Crystal	Symmetry	Case	Functional	Remark	Result	experiment
FePdAl2	P4/mmm	on the lattice of FeNiAl2	PBEsol	without LO-TO splitting	highest-frequency Γ mode without LO–TO splitting 500 cm^-1	-
Cr2ReO6	P42/mnm	-	r2SCAN+U	-	absolute value of the spin moment μS at the Cr site (SOC included) 2.43 Bohr magnetons; absolute value of the spin moment μS at the Re site (SOC included) 0.56 Bohr magnetons; net spin magnetic moment including spin–orbit interaction 6.97 μB per formula unit	-
Ni2Fe3VP6O24	R3, no. 146	-	r2SCAN+U	-	density-of-states mass of conduction electrons 19 m_0; effective density of states in the conduction band at 300 K 2.1e+21 cm^-3; E(next same-spin CB) − E(lowest CB) 0.14 eV; energy separation to the opposite-spin conduction band minimum 0.01 eV; hole effective mass mp* 3.3 m_0; DOS effective mass m*_DOS (holes) 4.4 m_0	-
PtS	P42/m	-	r2SCAN	-	strongest IR peak position 381 cm^-1; infrared intensity IIR of the strongest IR-active phonon 27.5 km/mol; total intensity of the IR-active modes 82.9 km/mol; max. polar LO freq. 401 cm^-1	-
cubic Y2O3	Ia-3, no. 206	Al_Y–Al_Y	HSE06	-	total spin moment for q = +1 1 Bohr magnetons; total spin moment for q = 0 0 Bohr magnetons; total spin moment for q = -1 1 Bohr magnetons	-
Y4As3Te	P63/mmc, no. 194	point defect V_As^{0} (site 1 of 2), pure-element reservoirs, 48-atom supercell	r2SCAN	-	formation energy 4.16 eV	-
BiGa3B4O12	R32, no. 155	-	r2SCAN	-	G 71.6 GPa; E 191 GPa; Poisson's ratio ν 0.33; ρ 5.55 g/cm^3; hydrostatic bulk modulus 182 GPa; universal elastic anisotropy index 0.56	-
InSb2S4Cl	C2/m, no. 12	structure from r2SCAN with the rVV10 vdW correction	LC-ωPBE	-	calculated VBM–CBM gap 6.54 eV	band gap = 1.8 eV (UV-vis diffuse reflectance)
TlAuNa4 (010) surface	Fmmm, no. 69	3 Na termination above 2 Au	r2SCAN	-	electron work function 2.52 eV	-
LiVO(PO4)·2H2O	Cmce, no. 64	-	r2SCAN+U	-	shortest H–O bond length 0.97 Å; shortest P–O bond length 1.53 Å; shortest V–O bond length 1.58 Å; shortest Li–O bond length 2.01 Å	-
NpRbS2	P63/mmc, no. 194	-	r2SCAN+rVV10	-	volume per atom 28.6 Å^3/atom	-
Ta6O	C2/m	-	r2SCAN	-	Fermi-level DOS projected onto Ta 5d orbitals (per eV per Ta atom) 0.55; Fermi-level DOS projected onto O 2p orbitals (per eV per O atom) 0.035	-
C40H34N4	P-1, no. 2	-	r2SCAN+rVV10 shifted to the HSE06 gap	-	static refractive index n(0) 2.20; electronic contribution to the dielectric constant 4.85; 589 nm refractive index 3.36; long-wavelength Δn 0.764; 589 nm birefringence 3.397; E_onset (direct absorption, α = 1/μm) 1.84 eV	-
Te8Se	C2	-	HSE06	-	calculated min. direct gap 1.01 eV	-
SrSi2-type BaSi2	-	+0.75% biaxial strain parallel to (001)	PBEsol	without LO-TO splitting	highest-frequency Γ mode without LO–TO splitting 365 cm^-1	BaSi2 (orthorhombic, Pnma): highest zone-centre phonon = 486 cm⁻¹ (film, Raman microscopy)
Sb2OSe2	Cmc21	-	r2SCAN	-	shortest Sb–O bond length 2.04 Å; shortest Sb–Se bond length 2.73 Å	-